DFT results

Experiment gives PtAl (P213) a formation enthalpy of -47.95 kcal/mol, or -1.04 eV/atom (298 K). Within r2SCAN-L, B20 PtAl [P213] is found to have a formation energy of -1.02 eV atom⁻¹.
Within rev-vdW-DF2, defect chalcopyrite ZnGa2S4 is found to have a formation energy of -0.78 eV atom⁻¹.
In the lab, LaIn3 (Pm-3m) shows a formation enthalpy of -49.94 kcal/mol (AuCu3 type, 298 K, DTA). Within rVV10, intermetallic LaIn3 [Pm-3m, #221] is found to have a formation energy of -0.47 eV atom⁻¹.
the chromium silicide Cr4Si3 [P2/m, #10] was studied in r²SCAN, where its formation energy equals -0.18 eV atom⁻¹.
Within r²SCAN, Ti3Mo3B4 [Amm2] is found to have a formation energy of -0.71 eV atom⁻¹.
the plutonium cobalt carbide PuCoC2 [Amm2, #38] was studied in r²SCAN, where its formation energy equals -0.22 eV atom⁻¹.
ordered PbS0.8Se0.2 [I4/m, #87] was studied in GGA-PBEsol, where its formation energy equals -0.55 eV atom⁻¹.
ordered Zn0.75Cd0.25CN2 [R-3m, #166] was studied in PET-OMAD-S (machine-learned potential), where its formation energy equals -0.04 eV atom⁻¹.
LiAuH2 [R-3m] was studied in rSCAN (remark: doubtful: it includes the strain energy of another functional's geometry), where its formation energy equals -0.27 eV atom⁻¹.
Within r2SCAN+rVV10, the lithium thallium neptunium selenide Li2TlNp3Se6 [C2/m, #12] is found to have a formation energy of -1.54 eV atom⁻¹.
the chromium zirconium telluride CrZrTe4 [P2/m, #10] was studied in rev-vdW-DF2, where its formation energy equals -0.50 eV atom⁻¹.
When Cu12Sb4S13 (I-43m) is measured, the formation enthalpy is -929.8 kJ/mol, or -0.3323 eV/atom (powder, 298 K, EMF with a Cu+ solid electrolyte). Within HSE06+D3, tetrahedrite Cu12Sb4S13 is found to have a formation energy of -0.28 eV atom⁻¹.
RhPtBi4 [P21/c] was studied in r2SCAN+rVV10, where its formation energy equals -0.20 eV atom⁻¹.
the hafnium gallium nitride Hf3GaN [Cmcm, #63] was studied in r²SCAN, where its formation energy equals -1.13 eV atom⁻¹.
Within r²SCAN, the niobium chromium ruthenium boride Nb5CrRu10B4 [P4/m, #83] is found to have a formation energy of -0.47 eV atom⁻¹.
Within r²SCAN, Sr2BiZnO5 [Cmc21] is found to have a formation energy of -2.07 eV atom⁻¹.
ordered Mg2SnS1.5Te1.5 [P3m1, #156] was studied in PET-MAD-S 1.6 (machine-learned potential), where its formation energy equals -0.95 eV atom⁻¹.
Within MACE-MPA-0 (machine-learned potential), intermetallic Ti4AuAg [P4/mmm, #123] is found to have a formation energy of -0.20 eV atom⁻¹.
YCrTeO6 [P-31c, #163] was studied in r2SCAN+U, where its formation energy equals -2.41 eV atom⁻¹.
C15b YbCu4In was studied in r²SCAN, where its formation energy equals -0.26 eV atom⁻¹.
TaHf2S4Se2 [P3m1, #156] was studied in RPA@r2SCAN (remark: doubtful: it includes the strain energy of another functional's geometry), where its formation energy equals -1.35 eV atom⁻¹.
Within r2SCAN+D3(BJ), ordered VPtS3Te0.5Se0.5 [P1, #1] (in the ferromagnetic phase) is found to have a formation energy of -0.70 eV atom⁻¹.
Within r²SCAN, V2CrB2 [P4/mbm] is found to have a formation energy of -0.71 eV atom⁻¹.
L21 ScPd2In was studied in r²SCAN, where its formation energy equals -0.88 eV atom⁻¹.